[HSE06] Pb2HfCaO6 (F-43m) (remark: doubtful: two programs disagree under PBEsol): mean distance to the nearest neighbour = 2.221 Å, mean distance from the Hf site to its 6 nearest neighbours = 2.035 Å
[r2SCAN] YBiP2O8 (I-4m2): vibrational free energy (50 K) = 85 meV/atom, vibrational free energy (100 K) = 84 meV/atom, vibrational free energy (200 K) = 75 meV/atom, vibrational free energy (298 K) = 60 meV/atom, vibrational free energy (600 K) = -18 meV/atom, vibrational free energy (1000 K) = -175 meV/atom
[r2SCAN+rVV10 with HSE06 band edges] cadmium sulphide (P63mc), Y_Cd center, Wyckoff position 2a at (0, 0, 0), chemical potentials most favourable to the defect: formation energy with Fermi level at valence band top (charge +1) = -0.83 eV, formation energy with Fermi level at valence band top (charge 0) = 1.33 eV
[r2SCAN+rVV10] cubic GaSb (111)A with a trigonal Ti6O (0001) overlayer (remark: this method failed a lab check: work of separation): work of separation = 2.76 J/m²
[r2SCAN shifted to the HSE06 gap] Ba2RbSbO5 (Immm): refractive index at long wavelengths = 1.87, electronic permittivity = 3.48, refractive index at 589 nm = 1.90, birefringence at long wavelengths = 0.044, birefringence at 589 nm = 0.047, Abbe number = 37
[r2SCAN] FeCuCa2O3S (P4/nmm), V_Cu⁰ center, μ_Cu at the Cu-rich limit: formation energy = 0.15 eV
[r2SCAN] Ce2N2Te (I4/mmm): bulk modulus = 80 GPa
[r2SCAN] WVNb2 (Fm-3m): magnetic moment = 0.00 μB/atom
[HSE06+D3] O1-nickel dioxide, -3% uniaxial strain parallel to [0001] (remark: doubtful: two programs disagree under rVV10): hole mass (harmonic mean over directions) = 1.878 m_e
[r2SCAN+rVV10] glassy tantalum gallium titanium niobium oxide (Ga/(Ta+Ga+Ti+Nb) = 0.19, Ti/(Ta+Ga+Ti+Nb) = 0.16, Nb/(Ta+Ga+Ti+Nb) = 0.07) (remark: a learned potential made the glass): Cahill-Pohl minimum thermal conductivity at 300 K = 0.84 W/(m K), Cahill-Pohl minimum thermal conductivity at high temperature = 0.92 W/(m K), longitudinal speed of sound = 4.41 km/s, transverse speed of sound = 2.42 km/s
[r2SCAN+rVV10] 2H-WS2 (P63/mmc): mean on site force constant (W) = 446 N/m, mean on site force constant (S) = 228 N/m
[r2SCAN+U] V2TiO6 (Cm): distance to the next valence band of its spin = 0.51 eV
[r2SCAN] In2PtCa (Cmcm): resistivity at 300 K (a) = 14 μΩ cm, resistivity at 300 K (b) = 24 μΩ cm, resistivity at 300 K (c) = 11 μΩ cm [measured: resistivity 20 μΩ cm (295 K)]
[r2SCAN] Pd2Ir3La2B4 (Fmmm): states at the Fermi level per eV per atom of its element (La 5d) = 0.63, states at the Fermi level per eV per atom of its element (La 4f) = 0.074, states at the Fermi level per eV per atom of its element (Ir 5d) = 0.38, states at the Fermi level per eV per atom of its element (Pd 4d) = 0.33, states at the Fermi level per eV per atom of its element (B 2p) = 0.17
[r2SCAN+rVV10] glassy IZO (In:Zn = 65:35) (remark: a learned potential made the glass): Cahill-Pohl minimum thermal conductivity at 300 K = 0.88 W/(m K), Cahill-Pohl minimum thermal conductivity at high temperature = 0.97 W/(m K), longitudinal speed of sound = 4.89 km/s, transverse speed of sound = 2.38 km/s
[r2SCAN] SnIn2C (P63/mmc): volume = 19.9 Å³/atom
[r2SCAN] hafnium monoxide (P-62m): formation energy = -2.79 eV/atom
[r2SCAN] Zn4Ag2Mn (Cmmm): density = 8.26 g/cm³
[r2SCAN] Nb2Ta4C5 (C2/m): formation energy = -0.71 eV/atom
[r2SCAN] AlAg3 (P63/mmc): root-mean-square Fermi velocity = 11.55 10⁵ m/s, plasma frequency along a = 7.49 eV, plasma frequency along b = 7.49 eV, plasma frequency along c = 8.78 eV
[r2SCAN] CuAgAu (C2/m): mean interband ε2 from 800 to 2500 nm = 27
[r2SCAN+rVV10] AlPSe2S2 (P222): calculated band gap = 1.81 eV
[r2SCAN] Na3CmV2O8 (P21/c): energy above hull = 13 meV/atom, cohesive energy = 5.48 eV/atom, density = 4.61 g/cm³, net moment = 0.00 μB per formula unit, formation energy with spin-orbit coupling = -2.684 eV/atom
[r2SCAN] AgYPbS3 (C2/m): electron effective mass = 0.33 m_e